Formula  Symmetry  Case  experimental value  Theory  Remark  Result
tetragonal Cd₄BeTe₅  I4̄  -  -  HSE06+SOC  -  Seebeck coefficient S of the undoped material at 900 K -570 uV/K
cubic In₃Sb₅O₁₂  I4̄3m  -  -  r2SCAN shifted to the HSE06 gap  -  refractive index n (λ → ∞) 2.18; ion-clamped dielectric constant 4.73; n(589 nm) 2.26; Abbe coefficient 18; threshold energy for direct absorption of 1 per micrometer 3.57 eV; calculated offset of the absorption onset above the band gap 0.02 eV
Sr₀.₅Pb₀.₅Zr₀.₂₅Ge₀.₇₅O₃/CaSn₀.₅Zr₀.₅O₃ interface (substrate: SrTiO₃(001))  -  -  -  a dielectric-dependent hybrid+SOC  this method failed a lab check: barrier for electrons  barrier height for electrons going from the first layer to the second layer 1.810 eV
α-tetraphosphorus trisulfide  Pnma  -  a = 10.456, b = 9.548, c = 13.625 Å (diffraction, on the paper's own axes)  DFT (LDA)  -  lattice parameter a 9.999 Å; cell length b 9.224 Å; c-axis length 13.254 Å
hexagonal Hf₄GaGeC₂  P6̄m2  Cl atom occupying a C lattice site, substitution level 1/8  -  PET-MAD-S 1.6 (machine-learned potential)  -  energy of substitution 2.09 eV
Cs2HgCl4  Pnma  -  -  r2SCAN+rVV10  -  calculated E_g 3.34 eV
zircon-type TbAsO₄(110)/monoclinic La₂Si₂O₇(001) interface  -  -  -  r2SCAN+rVV10 with HSE06 band edges  4f levels left out  barrier height for holes going from the film to the substrate -0.973 eV; barrier height for electrons going from the substrate to the film -1.92 eV
hexagonal NbB₂(101̄1) grown on cubic Rb₂Te(110)  -  -  -  r2SCAN+rVV10  -  closest atomic contact across the interface 2.91 Å; interfacial dipole shift 2.09 eV
cubic BaAg  Pm3̄m  -  -  DFT-r2SCAN  -  number of electrons in occupied 5p states per Ba atom 6.0; mean energy of the filled barium 5p states measured from the Fermi level -14.41 eV; number of electrons in occupied 4d states per Ag atom 9.9; mean energy of the filled silver 4d states measured from the Fermi level -4.89 eV
orthorhombic NbV₃S₈  Imm2  -  -  PBEsol+DMFT  -  largest paramagnetic-state d-shell local moment at long times 0.636 μB; largest instantaneous d-shell magnetic moment 1.861 μB; quasiparticle mass renormalisation 1.484
tetragonal BaLa₂YRu  P4/mmm  -  -  DFT-PBEsol  -  E_form -0.07 eV/atom
orthorhombic SrNi₂P₄  Fddd  -  -  DFT-r2SCAN  -  electron-phonon coupling parameter λ_ep 0.31; relative contribution of the three lowest phonon branches to λ 16 %; superconducting transition temperature 0.00 K; superconducting critical temperature T_c (anisotropic calculation) 0.00 K; γ (with electron-phonon mass enhancement) 7.2 mJ/(K² mol of formula units); electronic density of states N(E_F) for both spin directions 0.34 per eV per atom
cubic Ca₂AuSn  Fm3̄m  -  -  DFT-r2SCAN  -  E_form -0.76 eV/atom
monoclinic SrGaPuO₅  C2/c  -  -  DFT-r2SCAN  -  Pu atomic magnetic moment μ(Pu) 2.71 μB
tetragonal NdIr₂Ge₂  P4/nmm  -  -  DFT-r2SCAN  doubtful: the cell isn't fully relaxed  E_form -0.79 eV/atom
orthorhombic CsMgScF₆  Imma  -  -  DFT-r2SCAN  -  hole effective mass along the c axis 16 mₑ; m_h* along a 19 mₑ; hole effective mass along b 32 mₑ
hexagonal Nb₂Fe₃Ga  P6₃/mmc  -  -  DFT-r2SCAN  -  11 component of the elastic stiffness tensor in Voigt notation 329 GPa; 12 component of the elastic stiffness tensor in Voigt notation 103 GPa; 13 component of the elastic stiffness tensor in Voigt notation 78.6 GPa; 33 component of the elastic stiffness tensor in Voigt notation 302 GPa; 44 component of the elastic stiffness tensor in Voigt notation 56.5 GPa
Tb/ZnTe(110) Schottky junction  -  -  -  r2SCAN with HSE06 band edges  this method failed a lab check: a barrier's change between two contacts on one III–V crystal; this method failed a lab check: a barrier's change between two nitrides or other such compounds on Si or Ge; 4f levels left out  barrier height Φ_Bn 0.75 eV; barrier height Φ_Bp 1.21 eV
monoclinic K₂U₂ZrS₆  C2/m  -  -  r2SCAN+rVV10  -  spin polarization of the current 100 %
rhombohedral C₃H₁₂GaN  R3m  P = 4 GPa  -  DD-r2SCANH  -  calculated E_g^dir 8.745 eV
trigonal TaNbAs₂  P3m1  -  -  PET-MAD-S 1.6 (machine-learned potential)  without LO-TO splitting  highest-frequency Γ mode without LO–TO splitting 313 cm^-1
A15-type V₃Ge  -  -  bulk modulus = 173 GPa (4.2 K)  rev-vdW-DF2  -  incompressibility 192 GPa
Mg₀.₆₂₉Cd₀.₃₇₁Te  F4̄3m  randomly mixed alloy  -  r2SCAN+rVV10  -  mixing enthalpy 2.0 meV/atom; interaction parameter of mixing Ω_mix 0.017 eV per shared site; mass per unit volume 4.53 g/cc; volume in excess of the Vegard's law prediction -0.1 %
triclinic C₃₀H₃₆Cl₄Mn₂N₆  P1̄  -  -  r2SCAN+rVV10  -  Mn atomic magnetic moment μ(Mn) 4.12 μB
cubic Cs₂CaPuCl₆  Fm3̄m  -  -  r2SCAN+U  -  E_hull 6 meV/atom; mass per unit volume 3.74 g/cc
KClO4  Pnma  -  -  DFT-r2SCAN  -  distance between the nearest chlorine and oxygen atoms 1.44 Å; distance between the nearest potassium and oxygen atoms 2.82 Å
triclinic CsSb₂S₄  P1̄  -  -  r2SCAN+rVV10  -  Cs-projected ⟨ω_ph⟩ 61 cm^-1; Sb-projected ⟨ω_ph⟩ 111 cm^-1; S-projected ⟨ω_ph⟩ 214 cm^-1
hexagonal strontium nickelate  P6₃/mmc  -  -  HISS  -  calculated E_g^dir 3.946 eV
monoclinic Ca₂ZnO₂I₂  C2/m  -  -  DFT-PBEsol  -  minimum optical phonon frequency ω_min at the Γ point (imaginary modes negative) 55.14 cm^-1; mean clamped-ion dielectric constant 4.740; κ_l,avg (300 K) 1.742 W/m·K; mean phonon thermal conductivity κ_ph at 300 K, excluding phonon-isotope scattering 1.752 W/m·K; directionally averaged long-wavelength refractive index 2.177
Ba2ScHfS6  Fm-3m  -  -  r2SCAN+rVV10  -  number of electrons in occupied 5p states per Ba atom 6.0; mean energy of the filled barium 5p states measured from the Fermi level -12.49 eV; number of electrons in occupied 3d states per Sc atom 1.8; number of electrons in occupied 5d states per Hf atom 2.8; number of electrons in occupied 3p states per S atom 4.9; mean energy of the filled sulfur 3p states measured from the Fermi level -2.01 eV
Cu2ZnSnS4  I-4  -  volume = 20.02 Å³/atom (293 K, diffraction)  vdW-DF2  -  average volume per atom 22.4 Å³/atom
triclinic ZrTi₂O₆  P1  -  -  DFT-r2SCAN  -  distance between the nearest titanium and oxygen atoms 1.85 Å; distance between the nearest zirconium and oxygen atoms 2.01 Å